Computed values

diamond cubic silicon (at the r2SCAN geometry) was studied in r2SCAN with independent particles and HSE06's gap, at long wavelengths, where its optical refractive index equals 3.26 and its linear birefringence equals 0.000. Measurements on Si (Fd-3m) find a refractive index of 3.4 (diamond, 300 K).
The (11-20) facet of hexagonal calcium monophosphide (CaP) (P-62m) (outermost layer Ca, subsurface 2 Ca and 6 P and, on the other side, outermost layer 2 Ca, subsurface Ca and 6 P) was studied in r²SCAN (remark: The ionisation energy lies outside the usual range, so it may be wrong), where its averaged surface energy E_surf equals 0.83 J/m^2 and its directionally averaged mean tensile surface stress f equals 0.2 N/m.
a (110)-oriented tetragonal ZnCo₄ surface (I4/m) (11.8 Å slab) was studied in PBEsol, where its work function φ equals 4.4 eV.
TaNb4Sb4 (I4/m) was studied in r²SCAN, where its bulk modulus B_0 equals 102 GPa.
SrPuNbO6 (P-31c) was studied in r²SCAN, where its enthalpy of formation equals -3.1 eV/atom.
Within r2SCAN+U+rVV10, Rb3V2Cl9 (P63/mmc) is found to have a magnetic polarization J of 0.13 T.
monoclinic Pb₂Y (P2₁/m) was studied in MACE-MPA-0 (machine-learned potential), where its average volume per atom equals 29 Å3/atom. As measured, Pb2Y (Cmcm) has a volume of 27.77 Å³/atom (diffraction).
BaMgO2 (P3121) (at 300 K) was studied in r²SCAN, where its median phonon MFP for thermal transport equals 68 nm, its thermal-conductivity-weighted median phonon group velocity equals 2.7 km s⁻¹ and its τ_median of heat-conducting phonons equals 24 ps.